Simulation summary

When Br4 F2 K2 Nb1 in C2/m is calculated with r2SCAN+rVV10, the volume per atom is 26.7 Å³/atom.
When La4 N1 Zn2 in C2/m is calculated with r²SCAN, the CIELAB lightness is 82, the CIELAB red-green coordinate a* is -1, the color parameter b* is 10 and the CIELAB chroma C* is 10.
We ran PBEsol+SOC on Al1 Rh1 U1 in P-62m (+0.75% axial strain in the [0001] direction) and found that its net magnetic moment μ is 0.48 μ_B/atom. Experimentally, unstrained Al1 Rh1 U1 (P-62m) has a saturation moment per atom of 0.35 μB (single crystal, 2 K, SQUID magnetometry).
We ran HSE on RbMgVI6 in C2 and found that its magnitude of the largest V magnetic moment within atomic spheres is 1.98 Bohr magnetons.
We ran r2SCAN+U+rVV10 on Fe1 O6 Rh1 S1 in P2₁/c (remark: the magnetic order is undecided) and found that its net magnetic moment μ is 0.06 μ_B/atom.
When Al1 Co2 Ir2 Mn2 Si1 in P-4m2 is calculated with r²SCAN, the magnitude of the Al quadrupole coupling constant is 0.464 MHz, the highest ν_NQR(Al) is 0.139 MHz, the V_zz at the Si nucleus is 0.15 ×10²¹ V/m² and the EFG asymmetry parameter η at the Si site is 0.00.
When Br6 Li1 Tl1 U1 in P-31c is calculated with r2SCAN+U, the electron DOS effective mass is 12 mₑ, the 300 K effective density of conduction-band states N_C is 1.1e+21 cm⁻³, the energy difference from the first conduction band to the next with the same spin is 0.00 eV, the ΔE from CBM to opposite-spin CBM is 1.02 eV, the effective mass (holes) is 1.7 mₑ and the density-of-states mass m_d* for holes is 0.96 mₑ.
We ran HSE on B4 O12 Sc3 Y1 in P-1 and found that its computed fundamental gap including spin–orbit effects is 6.26 eV.
When Mo1 Ta1 W6 in P4/mmm is calculated with MS-B86bl, the electronic density of states near the Fermi level (within about 0.4 eV) is 0.412 states/eV per atom.
When Bi1 Li1 S3 Sr1 in P2₁/m is calculated with r2SCAN + spin-orbit coupling, the E_g (r2SCAN+SOC) is 1.56 eV.
When Pt2TiGe in Cmcm is calculated with r²SCAN, the volume per atom is 15.4 Å³/atom.
When Rb1 Sc1 Se4 in P4/nbm is calculated with r2SCAN+rVV10, the number of electrons in occupied 4p states per Rb atom is 6.0, the centroid of the occupied Rb 4p PDOS (E_VBM = 0) is -11.84 eV, the number of electrons in occupied 3d states per Sc atom is 1.7, the centroid of the occupied Sc 3d PDOS (E_VBM = 0) is -3.09 eV, the number of electrons in occupied 4p states per Se atom is 4.5 and the centroid of the occupied Se 4p PDOS (E_VBM = 0) is -3.55 eV.
When Ga1 Pd1 Sr1 in Pbcm is calculated with r²SCAN, the unscreened free-electron (Drude) plasma energy is 3.30 eV, the minimum unscreened ħω_p over polarizations is 1.61 eV, the position of the lowest plasmon resonance is 10.85 eV, the −Re(ε)/Im(ε) at a wavelength of 633 nm is 0.36, the opaque-surface solar absorptance α_sol is 41 % and the luminous transmittance of a 10 nm thick film is 29 %.
We ran r2SCAN+rVV10 on recoil-free γ-ray resonance absorption by antimony-121 in Pt1 Sb2 Sr2 in C2/m and found that its average Mössbauer isomer shift (IS) referenced to InSb is 0.92 mm/s.
We ran PBEsol+DMFT on Al3 Co4 W1 in I4/mmm (in the WRu₄Al₃ lattice) and found that its computed band-gap energy is 0.00 eV.
When Fe2 O9 Os1 Sr3 in P-3m1 is calculated with r2SCAN+U, the Fermi-level density of states is 0.30 per eV per atom.